Calculated properties

K2RuO4 (Pnma) by r2SCAN meta-GGA → energy of formation -1.47 eV per atom
Li6NBr3 (P2_1/c) by HSE06 hybrid DFT → calculated band gap 3.48 eV
YTe5 (P4/nmm) by r2SCAN+rVV10 → width of the hyperbolic range of photon energy 1.69 eV, chroma C* 21, lightness L* 87, redness a* -5, yellowness b* 20, least plasma energy over polarisations 0.46 eV
CsNb2O5(OH) (Cc) by r2SCAN meta-GGA → energy of formation -2.57 eV per atom
Zr2Nb2MoAl (Cmcm) by DFT (PBEsol) → volume 18.5 Å³ per atom
K16O7(O2) (Immm) by r2SCAN with independent particles and HSE06's gap, where absorption reaches 1 per μm (remark: 0.52 eV above the gap) → photon energy at which absorption reaches 1 per μm 3.60 eV
AuCu3-type YIn3 by DFT (PBEsol) → electron-phonon coupling constant λ 0.475, electrons' mean free path at 300 K 9.582 nm
LaPO4 (P6_422) by DFT (PBE) → volume 16.6 Å³ per atom [lab value: LaPO4 (P21/c): volume = 12.79 Å³/atom (diffraction)]